Computed values

Fe₂Pt₉Au [P4/mmm, #123] was studied in r²SCAN, where its quadrupole asymmetry parameter for iron equals 0.00.
LiRaFeF₆(112̄0) [P312, #149] (film thickness 8.0 Å) was studied in GGA-PBEsol, where its net magnetization equals 0.56 μB per atom.
NaIrF₆ [R3̄, #148] (uniaxial ε_[11̄00] = +3%, ε⊥ = 0) was studied in GGA-PBEsol (remark: doubtful: it relaxed to a cell whose proportions differ from the given one's by over 8%), where its DOS within ~0.2 eV of EF equals 0.963 states/eV per atom, its spin polarization near the Fermi level equals -100 %, its highest spin magnetic moment among all atomic sites equals 0.994 Bohr magnetons, its total energy per atom referenced to zero strain equals 0.563 meV per atom and its uniaxial stress (+ tensile, − compressive) equals 0.322 GPa.
YNi3 on InAlP2(001) was studied in r²SCAN, where its specific interfacial energy equals -0.64 J m⁻².
Within HSE, CsFeAlH₆ [P312, #149] is found to have a theoretical VBM–CBM gap of 2.98 eV.
Within r²SCAN, BaAuO₂ [P6₃/mmc, #194] is found to have a magnetisation μ0M of 0.12 T and a spin polarization at the Fermi level of -100 %.
The point defect Ta_Al in aluminium tantalate [I4₁md, #109] was studied in r2SCAN with HSE06 band edges, where its emission bandwidth at room temperature for hole capture by a center of charge +1 equals 0.71 eV.
Within mBEEF, the point defect V_S[0] (site 7 of 7) in TiMo₃S₇Se [Pm, #6] (cell size N_atoms = 24) is found to have a DOS within ~0.4 eV of EF of 0.353 states/eV per atom.
Within r2SCAN+rVV10, C₁₆H₁₅BrN₂S₂ [P1̄, #2] is found to have an average Bader volume per C atom of 9.5 Å3, an average Bader volume per H atom of 6.5 Å3, an average Bader volume per N atom of 13.1 Å3, an average Bader volume per S atom of 25.5 Å3 and an average Bader volume per Br atom of 32.7 Å3.
Within r2SCAN+rVV10, PtSe [P4₂/mmc, #131] is found to have a theoretical VBM–CBM gap of 0.20 eV.
Within r2SCAN+rVV10, amorphous Hf₀.₇La₀.₂₃Si₀.₀₇OxNy (N/(N+O) = 0.43) (remark: a learned potential made the glass) is found to have a ρ of 8.54 g cm⁻³.
Re₂O₄Cl₅ [P1, #1] was studied in r2SCAN+rVV10, where its magnetisation μ0M equals 0.049 T.
FeSnWO6 [C2/c] was studied in r2SCAN+U, where its per-atom electron population of the occupied W(5d) states equals 3.0, its W 5d-band center vs. VBM (occupied states) equals -5.81 eV, its per-atom electron population of the occupied O(2p) states equals 5.0 and its O 2p-band center vs. VBM (occupied states) equals -4.06 eV.
Within GGA-PBEsol, TiAl₂(010) [Pmmn, #59] (film thickness 9.4 Å) is found to have a work function Φ of 4.04 eV.
Within r²SCAN, palladium triphosphide [Im3̄, #204] is found to have a resistivity ρ at 300 K of 93.0 uOhm cm.
bismuth telluride iodide [P3m1, #156] was studied in r2SCANh, where its theoretical VBM–CBM gap equals 1.93 eV. Experimentally, BiTeI (P3m1) has a band gap of 0.38 eV (trigonal layered ambient-pressure phase).